At the r2SCAN level, Ga2MoO6 (P42/mnm) (at 300 K) shows a volumetric heat capacity at constant volume of 3.00 MJ/(m³ K). According to r2SCAN, the (110) surface of Mn2NbAl intermetallic (Fm-3m) (outermost layer Mn2NbAl, subsurface Mn2NbAl) has a Mn magnetic moment (topmost sites, within atomic spheres) of 3.66 μ_B and a Nb magnetic moment (topmost sites, within atomic spheres) of 1.14 μ_B. At the MS2 level, the copper bismuth scandium selenide Cu2BiScSe4 (I-42m) shows a heat of formation of -0.5 eV atom⁻¹. At the PBE+D3 level, AlB2-type NbB2 (P6/mmm) shows a heat of formation of -0.8 eV atom⁻¹. In experiments on it, the formation enthalpy is -198 kJ/mol (298 K, calorimetry). According to r2SCAN+rVV10, the magnesium bromide MgBr2 (P-3m1) (at 300 kelvin) has a cubic anharmonic force as a percentage of the harmonic force at classical thermal displacements of 21, a four-phonon scattering as a percentage of all scattering of heat-carrying phonons of 9 and a coherence contribution to lattice thermal conductivity in percent of 2. At the HSE06 level, SnHgZn2S4 (I-42m) shows a computed smallest direct gap of 2.226 eV. According to r2SCAN, Hf3Ni2Si3 (Cmcm) has an absorptive part of the interband relative permittivity at 0.5 eV of 31, an absorptive part of the interband relative permittivity at 0.75 eV of 29, an absorptive part of the interband relative permittivity at 1 eV of 28, an absorptive part of the interband relative permittivity at 1.25 eV of 26, an absorptive part of the interband relative permittivity at 1.5 eV of 23 and an absorptive part of the interband relative permittivity at 2 eV of 18. According to HSE06, a Pb-for-Si substitution in melt-quenched amorphous Si–N–O (40 at.% Si, 40 at.% N and 20 at.% O) (site-averaged) (remark: this method failed its lab check in oxides; a learned potential made the glass; the carrier often lies away from the defect) has a trap level E_t − E_v (+1/0) of 0.25 eV and a trap depth E_c − E_t (+1/0) of 4.43 eV.